Calculated properties

O12 P4 Rb1 Tm1 (space group P21/c), interstitial hydrogen atom
functional: HSE06
remark: 4f levels left out
(-1/+1) transition level above the valence band: 4.47 eV
(-1/+1) transition level below the conduction band: 3.11 eV

Bi1 Mg3 Sb1 (space group P3m1), (0001) face
functional: r2SCAN
E_surf: 0.37 J/m²

C3 Cr2 Ti2 (space group C2/m)
functional: HSE06
density of states N(E) averaged over approximately EF ± 0.2 eV: 0.470 states/eV per atom

strontium tantalum oxynitride (space group Ima2)
functional: r²SCAN shifted to the HSE06 gap
static index of refraction (electronic only): 2.50
ε∞: 6.25
refractive index at 589 nm: 2.79
Δn(λ → ∞): 0.520
birefringence at 589 nm: 0.973
direct absorption onset at α = 1 μm⁻¹: 1.85 eV

gadolinium hexaboride (space group Pm-3m)
functional: revPBE
heat of formation: -0.46 eV atom⁻¹

Al3 Rh4 Ti1 (space group P4/mmm)
functional: r2SCAN
remark: without LO-TO splitting
highest optical phonon frequency at Γ: 377 cm-1

Ge1 N5 Ta1 Y2 (space group Cmc21)
functional: HSE06
ε∞: 7.71
refractive index n: 2.78
birefringence δ: 0.288
R (below Eg): 0.221
electronic polarisability: 17.9 Å³ per formula unit

AgTiF5 (space group Immm), holes
functional: r²SCAN with spin–orbit coupling
Seebeck coefficient (1e+18 cm⁻³ doping, 600 K): 822 uV/K
Seebeck coefficient (1e+19 cm⁻³ doping, 600 K): 624 uV/K
Seebeck coefficient (1e+20 cm⁻³ doping, 600 K): 426 uV/K
Seebeck coefficient (1e+21 cm⁻³ doping, 600 K): 227 uV/K

Ga5 In1 Zn2 (space group Immm)
functional: r2SCAN
V/N: 18.5 Å³ per atom

InB3P3Sb (space group R3m)
functional: r2SCAN
frequency of the lowest Γ-point optical mode (negative values denote imaginary frequencies): 57.51 cm-1

Cs2 F6 Pb1 (space group P-3m1), pressurized to 3 GPa
functional: r2SCAN
frequency of the lowest Γ-point optical mode (negative values denote imaginary frequencies): 75.69 cm-1
average high-frequency dielectric constant: 2.484
orientationally averaged refractive index in the long-wavelength limit: 1.576

Au(111) bonded to NaCl(110) (rock salt type)
functional: r²SCAN+rVV10 with HSE06 band edges
electron injection barrier: 3.55 eV

Ge1 S1 Se1 (space group I212121)
functional: HSE06
computed smallest direct gap: 2.99 eV
computed band gap in the presence of spin-orbit coupling: 2.84 eV

Ba3 Ca1 Ge2 (space group Ibam)
functional: r2SCAN
mh* (∥ c): 0.33 m_0
hole mass along the a-axis: 0.38 m_0
hole effective mass along b: 1.4 m_0

Pd1 S2 Ti1 (space group P-6m2)
functional: PET-OMat-S (machine-learned potential)
polycrystalline shear modulus in the Voigt-Reuss-Hill approximation: 34.82 GPa
VRH Young's modulus: 91.17 GPa
elastic stiffness constant C11: 96.52 GPa
elastic stiffness constant C12: 35.90 GPa
elastic stiffness constant C13: 57.78 GPa
elastic stiffness constant C33: 344.2 GPa

C24H10Cr2F4O10P2 (space group P-1)
functional: r²SCAN+rVV10
me* (DOS): 8.2 m_0
effective conduction band density of states (300 K): 5.9e+20 cm^-3
ΔE to next CB: 0.20 eV
effective hole mass: 26 m_0
hole DOS mass mdh: 13 m_0
Nv at 300 K: 1.2e+21 cm^-3

calcite-type indium orthoborate (space group R-3c)
functional: PBEsol, with HSE06's band energies
remark: not converged
τm (holes): 6 fs
μh along c (tetragonal, trigonal or hexagonal): 3 cm²/Vs
hole mobility along the highest-mobility axis (full matrix elements): 7 cm²/Vs
weighted hole mobility μ(m*_DOS/me)^(3/2): 83 cm²/Vs
ab-plane hole mobility μh for tetragonal, trigonal or hexagonal symmetry: 7 cm²/Vs
ambipolar carrier mobility: 10.9 cm²/Vs

Ag3 Co3 S5 Se1 (space group Cm)
functional: r2SCAN
V/N: 17.6 Å³ per atom

P1 V1 Zr1 (space group P4/nmm)
functional: r2SCAN
V/N: 15.4 Å³ per atom
experiment: P1 V1 Zr1 (Pnma): volume 15.39 Å³/atom (diffraction)

Hf2Nb2Zn (space group I4/mmm)
functional: PBEsol
V/N: 18.3 Å³ per atom

Ag2 F5 Mn1 (space group C2/c), mercury dopant on a silver site, site fraction 1/8
functional: r2SCAN
energy of substitution: 0.67 eV

Pd12 Pt1 Sn3 (space group P4/mmm)
functional: r2SCAN
mean Pd Bader volume: 15.7 Å³
mean Pt Bader volume: 17.5 Å³
mean Sn Bader volume: 15.3 Å³

K1 Na1 Te1 (space group Pnma), antimony dopant on a tellurium site
functional: HSE06
(+1/+3) transition level above the valence band: 0.17 eV
(+1/+3) transition level below the conduction band: 2.72 eV
(0/+1) donor level above the valence band: 0.34 eV
donor ionization energy (0/+1): 2.55 eV
acceptor ionization energy (-1/0): 1.44 eV
(-1/0) acceptor level below the conduction band: 1.46 eV

P1 Pd2 (space group Fm-3m)
functional: r2SCAN
density of states N(E) averaged over approximately EF ± 0.2 eV: 0.643 states/eV per atom
average vF: 6.116 10⁵ m/s
polycrystalline shear modulus in the Voigt-Reuss-Hill approximation: 39.58 GPa
VRH Young's modulus: 110.1 GPa
elastic stiffness constant C11: 217.3 GPa
elastic stiffness constant C12: 144.8 GPa

Bi1 Pd6 Sb1 Sr2 (space group C2/m)
functional: r2SCAN
first-neighbor distance r(Pd–Sb): 2.60 angstrom
first-neighbor distance r(Pd–Bi): 2.69 angstrom
first-neighbor distance r(Sr–Pd): 3.27 angstrom

Ge2 Rb2 S5 (space group C2/c)
functional: r²SCAN+rVV10
computed electronic band gap: 2.88 eV

Fe3 Gd2 Ni7 (space group P2/m), (10-2) face
functional: r2SCAN
E_surf: 2.04 J/m²

protactinium diphosphide (space group P4/nmm)
functional: r2SCAN
nearest-neighbour spacing d(P–P): 2.73 angstrom
first-neighbor distance r(Pa–P): 2.81 angstrom

Bi2 O1 S2 (space group Ibam)
functional: r²SCAN+rVV10 shifted to the HSE06 gap
static index of refraction (electronic only): 3.32
ε∞: 11.1
refractive index at 589 nm: 3.99
Δn(λ → ∞): 0.670
birefringence at 589 nm: 1.203
direct absorption onset at α = 1 μm⁻¹: 2.32 eV

C15H22O2 (space group P21)
functional: HSE06
computed electronic band gap: 4.25 eV

Al1 O2 Rh1 (space group P63/mmc)
functional: r2SCAN
heat of formation: -2.17 eV atom⁻¹

P-3m1 CaI2(0001) on P-3m1 ZrSe2(0001)
functional: r²SCAN+rVV10
work of separation W_sep: 0.191 J/m²
shortest interatomic distance across the interface: 3.66 angstrom
interfacial dipole: -0.0842 eV